DFT results

intermetallic Y4ScMg3 (space group P4/mmm)
functional: r2SCAN
mean atomic volume: 28.1 A^3/atom

Cd8Te7Se (space group F-43m)
functional: r2SCAN+rVV10
slope of E_g versus pressure: 50.6 meV/GPa
theoretical hydrostatic deformation potential of the gap (dE_g/dlnV): -2.22 eV
bulk modulus under hydrostatic loading: 43.8 GPa

C14H13IN2O5 (space group Cc)
functional: r2SCAN+rVV10
energy above hull (E_hull): 311 meV per atom
cohesive energy (E_coh): 4.91 eV atom⁻¹
density ρ: 1.95 g/cm3
formation energy with SOC: -0.233 eV atom⁻¹

YAsS (space group P4/nmm)
functional: r2SCAN
V_zz(Y): 2.00 ×10²¹ V/m²
Y quadrupolar asymmetry parameter η_Q: 0.00
V_zz(As): -31.9 ×10²¹ V/m²
As quadrupolar asymmetry parameter η_Q: 0.00
As quadrupolar coupling constant C_Q (absolute value): 240 MHz
highest NQR transition frequency for As: 120 MHz

In2B3N5 (space group I-4m2), at 4 GPa
functional: HSE06
effective mass of electrons: 0.31 m_0

Zn4B6O12Se (space group I-43m)
functional: r2SCAN + SOC
r²SCAN energy gap with spin-orbit interaction: 5.08 eV
measured: band gap 4.42 eV (optical)

α-Ta (110)/orthorhombic YGe3 (001), fit 3
functional: r2SCAN+rVV10
separation work: 3.19 J/m²
smallest cross-interface atomic separation: 2.51 angstrom
ΔΦ (Ta relative to YGe3): 0.895 eV

M-type lutetium tantalate, -0.8% biaxial strain in the (001) plane
functional: HSE06
theoretical band-gap energy: 5.69 eV